First-principles data

With r²SCAN, we obtain for GaO6Y3 (#36) a density-of-states mass of the electrons of 0.49 mₑ, an electron mass in the lightest direction of 0.49 mₑ, an electron mass in the heaviest direction of 0.52 mₑ, an electrons' distance to the next band at their edge of 0.94 eV, a density-of-states mass of the holes of 4.65 mₑ and a hole mass in the lightest direction of 0.84 mₑ.

With MACE-MPA-0 (machine-learned potential), we obtain for Al2CoNi2 (#44) a volume of 12 Å³ per atom.

With r2SCAN+rVV10, we obtain for CaMg2Cl6 (P-31m) a formation energy of -2.4 eV per atom.

Calculations on ordered Sc0.5In0.5N (#166) with PW91 yield a calculated band gap of 1.9 eV.

Calculations on CSi3 (#156) with SCAN yield a density of states within about 0.2 eV of the Fermi level of 0.166 states/eV per atom and a mean Fermi velocity of 4.769 10⁵ m/s.

Calculations on chalcopyrite lithium aluminum telluride with r²SCAN yield a net magnetic moment of 0.0 μB per atom.

With HSE, we obtain for MgGa2N2 (P63/mmc) a volume of 12 Å³ per atom.

Calculations on Br6CaCs2Ge (#225) with r²SCAN yield a net magnetic moment of 0.0 μB per atom.

Calculations on P3Rb2 (#69) with r²SCAN yield a density of 2.72 g/cm³, an energy above competing phases of -50 meV/atom and a cohesive energy of 2.90 eV/atom.

Calculations on CuInPdZr (#216) with r²SCAN yield a bulk modulus of 141 GPa.

Calculations on Al2TaRu3 (P4/mmm) with GGA-PBE (remark: doubtful: it includes the strain energy of another functional's geometry) yield a formation energy of -0.6 eV per atom.

Calculations on β-germanium diselenide with optB86b-vdW yield a formation energy of -0.2 eV per atom. In experiments on it, the formation enthalpy is -102 kJ/mol (by combustion calorimetry in fluorine).